First-principles data

At the DFT (r2SCAN) level, Eu₃AuO₆ (space group P1̄) shows an average volume per atom of 14 Å³/atom. When it is measured, the volume is 14.30 Å³/atom (diffraction).
According to r²SCAN with HSE06 band edges, an Al interstitial (Alᵢ) in YAM (yttrium aluminium monoclinic) (at the defect's most favorable μ limit) (remark: further charges may be stable) has an energy of formation for net charge +3 with the electron chemical potential at the VBM of -10.82 eV, an energy of formation for net charge +2 with the electron chemical potential at the VBM of -6.15 eV and an energy of formation for net charge +1 with the electron chemical potential at the VBM of -2.27 eV.
According to r²SCAN+D3(BJ), NbMoSe4 (space group P-3m1) (-3% uniaxial strain along [11-20]) has a lattice constant a of 3.376 Å, a unit-cell parameter c of 25.90 Å, a volumetric mass density of 6.690 g/cm^3, a mean nearest-neighbour distance of 2.546 Å, a shortest Mo–neighbor distance in the first coordination shell of 2.525 Å and a longest Mo–neighbour distance in the first coordination sphere of 2.553 Å.
According to DFT (r2SCAN), ScFeGa (space group Amm2) has an average QTAIM charge of Sc of 1.44 e, an average QTAIM charge of Fe of -0.65 e and an average QTAIM charge of Ga of -0.79 e.
According to DFT (r2SCAN), Cu₃AsO₄ (space group P4̄3m) has an average QTAIM atomic volume of Cu of 13.1 Å^3, an average QTAIM atomic volume of As of 8.0 Å^3 and an average QTAIM atomic volume of O of 12.1 Å^3.
At the DFT (r2SCAN) level, KNaTiO₃ (space group C2/c) (absolute temperature 300 K) shows a size of cubic forces relative to harmonic forces in per cent for classical thermal motion of 17, a percent of heat-carrying phonon scattering due to four-phonon processes of 15 and a percentage of κ_lat carried by phonon coherences of 10.
According to DFT (r2SCAN), ordered Sr₀.₇₅Ca₀.₂₅F₂ (space group I4/mmm) has an average volume per atom of 15 Å³/atom.
According to r²SCAN+rVV10, V₅Cr₃ (space group R32) has an average volume per atom of 13 Å³/atom.